Formula  Space group  Case  Functional  Remark  Result  measured
Mo2O4Zn  Fd-3m, cubic  +1.5% axial strain in the [110] direction  PBEsol+DMFT  -  calculated band gap Eg 0.00 eV  -
BaF2O7Si2Y2  P-1, triclinic  Cl-on-O substitution, Wyckoff 2i, x = 0.29, y = 0.55, z = 0.64, growth conditions giving the defect its lowest formation energy  r2SCAN with HSE06 band edges  further charges may be stable  formation energy with the Fermi level at midgap 2.19 eV  -
BrCa2ClH2O2  P3m1, trigonal  -  DFT (r2SCAN)  -  shortest O–H bond length 0.97 Å; shortest Ca–O bond length 2.34 Å; shortest H–Cl bond length 2.69 Å; shortest H–Br bond length 2.78 Å  -
NTiW  P2/m, monoclinic  -  r2SCAN+SOC  -  calculated band gap Eg 0.00 eV  -
B-Ta2O5  C2/c  -  PET-OMAD-S (machine-learned potential)  -  volume 12.0 Å^3/atom  Ta2O5 (Pmmm): volume = 12.73 Å³/atom (diffraction)
MoNd2O10Se2  P-1, triclinic  -  DFT (r2SCAN)  -  conduction-band density-of-states effective mass 9.4 m₀; effective density of states at the conduction band edge at 300 K 7.2e+20 cm⁻³; energy separation between the two lowest conduction bands 0.01 eV; valence-band hole effective mass 13 m₀; hole density-of-states effective mass 11 m₀; effective DOS Nv (T = 300 K) 8.6e+20 cm⁻³  -
B2Ru5ZnZr2  P4/mbm, tetragonal  -  DFT (r2SCAN)  -  abs. cross section per particle volume (small sphere in water, 400–700 nm) 10 μm²/μm³; abs. cross section per particle volume (small sphere in water, 700–1350 nm) 5.3 μm²/μm³  -
Y4MgAgAl2  R-3m  -  DFT (r2SCAN)  -  electronic density of states at the Fermi level N(EF) 0.73 per eV per atom  -
Ag5Cl6K  C2/m, monoclinic  -  DFT (r2SCAN)  -  energy above hull (E_hull) 12 meV per atom; cohesion energy 2.81 eV/atom; volumetric mass density 4.84 g cm⁻³  -
As4Cl2Hg3O12  P-1, triclinic  -  r2SCAN+rVV10  -  net magnetization 0.00 μ_B/atom  -
MnRh6Pt  P4/mmm  -  DFT (r2SCAN)  -  single-crystal elastic constant C11 452 GPa; single-crystal elastic constant C12 115 GPa; single-crystal elastic constant C13 185 GPa; single-crystal elastic constant C33 360 GPa; single-crystal elastic constant C44 166 GPa; single-crystal elastic constant C66 89.6 GPa  -
CaSi3SrZn  Fmmm, orthorhombic  -  DFT (r2SCAN)  -  CIE 1976 lightness 62; CIELAB a* 2; CIELAB yellow-blue coordinate b* -16; CIELAB chroma C* 16  -
Bi2Ca2Zn  Cmc21, orthorhombic  -  r2SCAN+rVV10  -  shortest Zn–Bi bond length 2.78 Å; shortest Ca–Bi bond length 3.17 Å  -
Ga2MoO6Sc  C2/c, monoclinic  -  hybrid DFT (HSE06)  -  calculated smallest direct gap 2.95 eV  -
MoPt7  P-6m2  -  DFT (PBEsol)  without LO-TO splitting  highest Γ-point phonon frequency 190 cm-1  -
BiEuSb  Cmcm, orthorhombic  -  r2SCAN+rVV10  -  net magnetization 0.00 μ_B/atom  -